Computed values

Fe$_{2}$BaF$_{7}$ in P-1 by r²SCAN+U -> opposite-spin valence band edge below the VBM 1.77 eV, fully spin-polarised energy range at the bottom of the conduction band 3.01 eV
rock-salt CaO in Fm-3m by SCAN -> mean atomic volume 13.7 A^3/atom; vs observed: volume 13.92 Å³/atom (300 K, diffraction)
IrYSr$_{3}$O$_{6}$ in R-3c, 193Ir Mössbauer parameters by r2SCAN -> Ir Mössbauer isomer shift with respect to iridium metal -1.72 mm/s
AgAu2InTe4 in I-42m by r²SCAN+rVV10 (remark: metallic, and in good metals electrons carry most of the heat) -> B/G ratio 7.47, compressional wave velocity 2.95 km/s, S-wave velocity V$_{S}$ 0.99 km/s, Debye velocity 1.13 km/s, Debye temperature (Θ$_{D}$) 107 K, glass limit of κ$_{lat}$ 0.28 W/(m·K)